Simulation summary

We ran r²SCAN+D3(BJ)+SOC on stannite Cu2HgGeS4 and found that its volume is 19.5 Å³/atom. As measured, it has a volume of 19.84 Å³/atom (diffraction).

We ran r²SCAN on AgCuSc2O4 [No. 187] (at a temperature of 300 K) and found that its lattice thermal conductivity is 21 W/(m K), its isotopically pure lattice thermal conductivity is 21 W/(m K), its lattice thermal conductivity in 100 nm grains is 12 W/(m K), its lattice thermal diffusivity is 8.4 mm²/s, its isochoric heat capacity is 2.48 MJ/(m³ K) and its heat capacity weighted anharmonic linewidth percent of frequency is 2.3.

We ran Boltzmann equation in r²SCAN on PdAsP [No. 9] (temperature: 300) and found that its mean lattice thermal conductivity in r2SCAN at 300 K is 29.8 W/(m K), its lattice thermal conductivity in its worst direction at 300 K by the Boltzmann equation in r2SCAN is 16.85 W/(m K), its ratio of the best direction's lattice thermal conductivity to the worst's at 300 K by the Boltzmann equation in r2SCAN is 2.27, its mean width of the phonons, as a share of their frequency, at 300 K by the Boltzmann equation in r2SCAN is 0.40 % and its share of the lattice thermal conductivity that is tunnelling between modes at 300 K by the Boltzmann equation in r2SCAN is 0.00 %.

When orthorhombic CsMgH3 is calculated with r²SCAN, the bulk modulus is 21 GPa.